* orthorhombic Ce3 Cu4 Sn4 [Immm, orthorhombic]: DFT-r2SCAN N_5d(E_F) of Ce in states/(eV·Ce atom) 0.35, N_4f(E_F) of Ce in states/(eV·Ce atom) 0.59, N_3d(E_F) of Cu in states/(eV·Cu atom) 0.067, N_5s(E_F) of Sn in states/(eV·Sn atom) 0.010, N_5p(E_F) of Sn in states/(eV·Sn atom) 0.19
* monoclinic Bi2 Te5 V1 [C2/m, monoclinic]: r2SCAN+rVV10 heat of formation -0.33 eV atom⁻¹
* tetragonal In1 Lu2 Ni2 [P4/mbm, tetragonal]: DFT-r2SCAN ρλ figure of merit along the worst transport axis 18.0 ×10⁻¹⁶ Ω m²
* SrMg2Ga2N4 [Cm], at 600 K: DFT-r2SCAN phonon frequency below which 50% of the heat is carried 74 1/cm, phonon frequency below which 90% of the heat is carried 292 1/cm
* monoclinic C18H10Cl2Bi2 [P2_1/c, monoclinic]: rev-vdW-DF2 calculated E_g (direct) 2.651 eV
* Cu2Mg3(PO4)3 [C2/c]: DFT-r2SCAN calculated energy band gap 0.35 eV
* rhombohedral Ba1 K2 Sb2 [R-3m, rhombohedral]: HSE06+D3 calculated energy band gap 0.34 eV
* orthorhombic ordered Cd0.75Hg0.25Se [Pmn2_1, orthorhombic], substitutional Au impurity at the Hg site (Au_Hg), 1 in 4: r2SCAN+rVV10 (remark: doubtful: it includes the strain energy of another functional's geometry) energy of substitution 1.56 eV
* rhombohedral Cd1 F6 Pd1 [R-3, rhombohedral], interstitial F (F_i), in the growth that favours it most: r2SCAN with HSE06 band edges formation energy (charge +1, Fermi level at VBM) 1.36 eV, formation energy (charge 0, Fermi level at VBM) 1.94 eV, formation energy (charge -1, Fermi level at VBM) 4.38 eV
* vanadium oxytrifluoride, isolated sheet: HISS calculated largest energy gap near the Fermi level 6.684 eV, calculated energy gap between occupied and unoccupied states 6.684 eV
* tetragonal Ca2 Ge4 Ir3 Ti1 [P-4m2, tetragonal]: DFT-r2SCAN DOS at E_F with SOC 0.56 per eV per atom
* monoclinic As1 Fe2 Se3 [Pm, monoclinic]: DFT-r2SCAN main component V_zz of the EFG tensor at As 23.2 ×10²¹ V/m², asymmetry parameter of the electric field gradient at As 0.49, abs(C_Q) for As 175 MHz, position of the highest-frequency peak in the arsenic NQR spectrum 90.8 MHz
* Mg(NO3)2 [Pa-3]: DFT-HSE06 calculated smallest direct gap 6.02 eV, ρ 2.24 g/cm3, decomposition energy ΔE_d (compound minus competing phases) -187 meV atom⁻¹ [experiment: density 2.3 g/cm³ (cubic, approximate)]
* orthorhombic Co6 Ga5 Mg1 [Immm, orthorhombic]: DFT-r2SCAN elastic modulus c44 120 GPa, elastic modulus c55 65.8 GPa, elastic modulus c66 118 GPa
* orthorhombic In5 Pt3 Y2 [Cmc2_1, orthorhombic]: DFT-r2SCAN heat of formation -0.86 eV atom⁻¹
* hexagonal Se1 Te2 [P6_3mc, hexagonal]: HSE06+SOC Seebeck coefficient at zero doping and 300 K with 1/τ(E) ∝ DOS(E) -669 uV/K, Seebeck coefficient at zero doping and 600 K with 1/τ(E) ∝ DOS(E) -327 uV/K, Seebeck coefficient at zero doping and 900 K with 1/τ(E) ∝ DOS(E) -210 uV/K
* orthorhombic Hf1 O8 Si1 Ti2 [Cmm2, orthorhombic], at 6 GPa: DFT-PBEsol frequency of the lowest Γ-point optical mode (negative values denote imaginary frequencies) -138.1 1/cm
* orthorhombic Au4 Pd1 Pt1 [Amm2, orthorhombic]: DFT-r2SCAN color coordinate L* 81, CIELAB red-green coordinate a* 1, color parameter b* 7, C*_ab 7
* wurtzite aluminum antimonide [P6_3mc, hexagonal], -0.75% biaxial strain in the (0001) plane: DFT-r2SCAN energy difference ΔE with respect to the unstrained lattice 1.338 meV atom⁻¹, average in-plane stress (tensile positive) -0.988 GPa
* rhombohedral In1 S2 Sc1 [R-3m, rhombohedral], substitutional Ni impurity at the Sc site (Ni_Sc), in the growth that favours it most: r2SCAN with HSE06 band edges (remark: further charges may be stable) formation energy (charge -1, Fermi level at VBM) 2.04 eV, formation energy (charge -2, Fermi level at VBM) 2.46 eV, formation energy (charge -3, Fermi level at VBM) 2.72 eV
* monoclinic manganese(IV) sulfate [C2/m, monoclinic]: r2SCAN+U+rVV10 elastic modulus c44 10.1 GPa, elastic modulus c55 20.2 GPa, elastic modulus c66 9.3 GPa, elastic modulus c15 -4.5 GPa, elastic modulus c25 -1.8 GPa, elastic modulus c35 -15.2 GPa
* trigonal Ac1 Fe1 O6 Sb1 [P-31c, trigonal]: r2SCAN+U average net Bader charge per Fe atom 1.98 e, average net Bader charge per Ac atom 2.43 e, average net Bader charge per Sb atom 3.05 e, average net Bader charge per O atom -1.24 e
* trigonal Ag2 Cd1 La2 Zn1 [P-3m1, trigonal]: MACE-MPA-0 (machine-learned potential) (remark: without LO-TO splitting) highest optical phonon frequency at Γ 131 1/cm
* YFe3CoSb12 [R-3]: DFT-r2SCAN calculated smallest direct gap 0.42 eV
* BiTaO4 [P-1], holes: HSE06+SOC S at carrier concentration 1e+18 cm⁻³ and T = 300 K 593 uV/K, S at carrier concentration 1e+19 cm⁻³ and T = 300 K 395 uV/K, S at carrier concentration 1e+20 cm⁻³ and T = 300 K 201 uV/K, S at carrier concentration 1e+21 cm⁻³ and T = 300 K 42 uV/K
* hexagonal As1 Au1 Ba1 [P6_3/mmc, hexagonal]: DFT-r2SCAN ρ 8.229 g/cm3, mean nearest-neighbour distance 2.922 Å, lattice parameter along the a axis 4.571 Å, lattice parameter c 9.126 Å, mean interatomic distance between barium and its 12 nearest neighbouring atoms 3.489 Å [experiment: a = 4.535, c = 9.027 Å (diffraction)]
* trigonal Fe1 Ga1 O6 Pt1 [P-31c, trigonal]: r2SCAN+U heat of formation -1.18 eV atom⁻¹
* half-Heusler ZrCoAs: DFT (LDA) single-crystal elastic constant C44 88.04 GPa, VRH Poisson's ratio 0.275, polycrystalline longitudinal sound velocity 6.179 km/s, transverse sound velocity v_t of the polycrystalline aggregate 3.440 km/s, Θ_D (elastic) 456.6 K
* tetragonal Fr1 Sb1 Sr1 [P4/nmm, tetragonal]: r2SCAN+SOC valence-band spin splitting 0.00 meV, spin-splitting coefficient α_VB 0.00 eV Å, conduction-band spin splitting 0.00 meV, spin-splitting coefficient α_CB 0.00 eV Å
* rhombohedral Ag2 Mn1 O6 Pu1 [R-3, rhombohedral]: DFT-r2SCAN m_e* 2.20 m_0
* wolframite-type scandium tantalate [P2/c, monoclinic], substitutional Zr impurity at the Sc site (Zr_Sc): r2SCAN with HSE06 band edges no. of unpaired electrons for defect charge +1 0.00, no. of unpaired electrons for defect charge 0 1
* tetragonal As1 Cu1 Ga2 S2 [I-4m2, tetragonal]: r2SCAN+SOC (remark: The undoped crystal's own electrons and holes change the coefficient by 10 μV/K or more up to 10¹⁹ per cm³ at 600 K and up to 10¹⁹ at 900 K, and the second set's often at heavier doping and lower temperature too. Those values, of which some even have their sign reversed, hang on the gap, and on giving electrons and holes the same relaxation time. r2SCAN usually makes a gap too narrow. HSE06 gives these bands a gap of 1.14 eV) S_undoped(300 K) -420 uV/K, S_undoped(600 K) -204 uV/K, S_undoped(900 K) -138 uV/K